First-principles data

Crystal, Symmetry, System, Method, Remark, Result, measured
As4Mg3Mn3O16, "P21/c, #14", -, r2SCAN+U, -, electron effective mass along a direction 28° from [101] 0.43 m_e; electron effective mass along the b axis 0.44 m_e; electron effective mass along a direction 8° from [10−1] 0.46 m_e, -
MgO4Te, "Cmmm, #65", -, r2SCAN, -, energy above the hull (EAH) 21 meV atom⁻¹; cohesive energy 4.31 eV/atom; density 5.38 g cm⁻³; SOC-corrected formation energy -1.742 eV/atom, -
Bi2Sb4SeTe8, "Cm, #8", +2.4% (001) biaxial strain, TPSSh, -, computed bandgap energy 0.46 eV, -
Co2PtNi2Al5, Amm2, -, MS1, -, density of states within about 0.2 eV of the Fermi energy 0.384 states/eV per atom; DOS spin polarization near EF -10.15 %; largest on-site spin moment 0.988 μ_B, -
Mg2Te3Zn, "Cc, #9", "zinc-on-tellurium antisite, 4a (0.38, 0.08, 0.14)", r2SCAN+rVV10 with HSE06 band edges, -, 300 K emission peak width (FWHM) for capture of a CBM electron by the +1 charge state 0.46 eV, -
BrCs3Mo2O7, "P63/mmc, #194", -, HSE06, -, computed bandgap energy 4.18 eV, -
LiYH4, Pban, -, r2SCAN, -, net magnetization 0.00 μ_B/atom, -
ScCrO3, Pnma, -, r2SCAN+U, -, mean Cr spin moment together with the spin it induces in its surroundings 3 μ_B, -
B2 CoTi, "Pm-3m, #221", -, r2SCAN, -, bulk elastic modulus 161 GPa, bulk modulus 154 GPa
Hf3N8NbSc4, "R-3m, #166", -, r2SCAN, -, "free-carrier plasma energy without interband screening 5.33 eV; minimum principal-axis bare plasma energy ħω_p,min 5.04 eV; lowest plasmon frequency 2.59 eV; extent of the optically clear region above the plasmon energy 0.00 eV; localised surface plasmon Q factor (−ε1/ε2) for 633 nm light 3.0; solar-weighted absorptance of an optically thick sample 31 %", -
MgO6Ta2, "P321, #150", -, r2SCAN, signs depend on the cell's orientation, electronic contribution to the Pockels coefficient r41 0.00 pm/V; electronic contribution to the Pockels coefficient r11 0.08 pm/V, -
O4RhTa, "I41md, #109", -, "r2SCAN, at 300 K with vibrations", -, equilibrium volume at room temperature (r2SCAN + phonons) 11.29 Å³/atom, -